Task: estimate the r2SCAN+rVV10 result for Sn3SSe2Te3 (space group P3m1).
Answer: energy of formation -0.26 eV per atom

Q: What does r²SCAN give for Ga7Sn6 (space group R-3m)?
A: The energy of formation is 0.20 eV per atom.

Task: estimate the r2SCAN+U result for Ba3Mn2O6 (space group I4/mmm).
Answer: energy of formation -2.58 eV per atom

Q: What does revTPSS give for RbKCdO2 (space group I4mm)?
A: The energy of formation is -1.03 eV per atom.

Task: estimate the r2SCAN+rVV10 result for NdCuTe2 (space group P2_1/c).
Answer: energy of formation -1.09 eV per atom

Task: estimate the optPBE-vdW result for WTiSi2 (space group P21/m).
Answer: energy of formation -0.30 eV per atom

Q: What does optB88-vdW give for dihafnium selenide (space group P6_3/mmc)?
A: The energy of formation is -0.87 eV per atom.

Q: What does r²SCAN give for Ni3AuSn2Sb (space group Cm)?
A: The energy of formation is -0.14 eV per atom.

Q: What does r²SCAN give for chalcopyrite magnesium germanium diarsenide?
A: The energy of formation is -0.36 eV per atom.

Task: estimate the RPA@r2SCAN result for TiAl3-type TaPt3.
Answer: energy of formation -0.75 eV per atom

Q: What does r²SCAN give for Rb2AlGaS4 (space group C2) (1 + 1 superlattice)?
A: The energy of formation is -1.35 eV per atom.

Q: What does rev-vdW-DF2 give for Ca5Bi2O5 (space group P4/mmm)?
A: The energy of formation is -2.57 eV per atom.

Q: What does r2SCAN-L give for Ag2ScGaSSe3 (space group P1)?
A: The energy of formation is -0.82 eV per atom.

Q: What does r²SCAN give for ordered Al0.25Sc0.25In0.5N (space group P2/m)?
A: The energy of formation is -0.77 eV per atom.

Q: What does GGA-PBEsol give for Ag2CdGeSe3S (space group Cm)?
A: The energy of formation is -0.28 eV per atom.

Task: estimate the r²SCAN result for InWO4F (space group C2/m).
Answer: energy of formation -2.28 eV per atom

Q: What does r2SCAN+rVV10 give for FePdSnGeS4 (space group P-1) (no spin)?
A: The energy of formation is -0.25 eV per atom.

Task: estimate the HSE result for Sn2As2Te5 (space group Cm).
Answer: energy of formation -0.06 eV per atom

Task: estimate the r2SCAN+rVV10 result for BaCa2Te3 (space group P-3m1).
Answer: energy of formation -1.96 eV per atom

Q: What does r²SCAN give for YScP (space group I4/mmm)?
A: The energy of formation is -1.19 eV per atom.

Q: What does r²SCAN give for Zr3Co2Ir (space group Cmmm)?
A: The energy of formation is -0.55 eV per atom.

Q: What does r²SCAN give for Pd15Se2 (space group P-4m2)?
A: The energy of formation is -0.06 eV per atom.

Q: What does r²SCAN give for Cs2RbMgF5 (space group Immm)?
A: The energy of formation is -3.21 eV per atom.

Q: What does r²SCAN give for TiTa4Nb5 (space group P4/mmm)?
A: The energy of formation is 0.02 eV per atom.

Task: estimate the r2SCAN+rVV10 result for SrPo (space group Fm-3m).
Answer: energy of formation -1.76 eV per atom

Q: What does r²SCAN give for TaCuSi (space group I4/mmm)?
A: The energy of formation is -0.43 eV per atom.

Q: What does PET-OMat-S (machine-learned potential) give for FeRh7 (space group I4/mmm)?
A: The energy of formation is -0.02 eV per atom.

Task: estimate the r²SCAN result for Rb2Rh4SiAs3 (space group Amm2).
Answer: energy of formation -0.70 eV per atom

Task: estimate the r²SCAN result for Li2SnSTe2 (space group P3m1).
Answer: energy of formation -0.64 eV per atom

Q: What does LDA give for InCuS2 (space group R-3m)?
A: The energy of formation is -0.43 eV per atom.
Experiment gives InCuS2 (I-42d) a formation enthalpy of -222 kJ/mol (from 902 to 1,110 K, by Knudsen-cell mass spectrometry).

Task: estimate the PBE+D3 result for Mn5Si3-type Y5Si3.
Answer: energy of formation -0.78 eV per atom

Task: estimate the r²SCAN result for PbCd2ZnSe4 (space group P1).
Answer: energy of formation -0.67 eV per atom